Computed values

MACE-MPA-0 (machine-learned potential) predicts that MoNb (Cmme, #67) has a formation enthalpy of -0.06 eV atom⁻¹. r²SCAN, averaged at 300 K predicts that calcite-type InBO3 (R-3c) has an average effective mass of holes of 1.78 mₑ. the Bethe-Salpeter equation (on r²SCAN's bands) predicts that AcKS2 (R-3m, #166) has a lowest singlet exciton binding energy from the Bethe–Salpeter equation of 0.532 eV, an energy offset ΔE of the lowest optically bright exciton from the lowest singlet state of 72 meV, an energy of the first non-dark singlet exciton relative to the lowest singlet of 72 meV, a total oscillator strength of the lowest bright exciton of 3.91 per nm³, a f_osc (first bright exciton, optimal polarization) of 5.9 per nm³ and an exciton singlet–triplet splitting of 135.7 meV. DFT-LDA gives AuGa2 (Fm-3m) a V/N of 18.5 Å3/atom. Experiment gives AuGa2 (Fm-3m) a volume of 18.57 Å³/atom (diffraction). PW91 predicts that VHf2 (P-3m1, #164) (-1% biaxial strain in the (0001) plane) has a calculated band gap E_g of 0.00 eV. GGA-PBE predicts that rock-salt SrTe (Fm-3m) has a compression modulus of 32 GPa. In experiments on SrTe (Fm-3m), the bulk modulus is 40 GPa (powder, high-pressure X-ray diffraction). r²SCAN+U gives Sr2NiTiO6 (Fm-3m) a formation enthalpy of -2.60 eV atom⁻¹. r2SCAN meta-GGA predicts that Fe2CoSi (P-43m) has a D_calc of 7.58 g/cc, a formation energy ΔE_cp relative to the most competing phases of -2 meV atom⁻¹, an E_coh of 5.01 eV atom⁻¹ and a density of states at the Fermi level of 0.40 per eV per atom.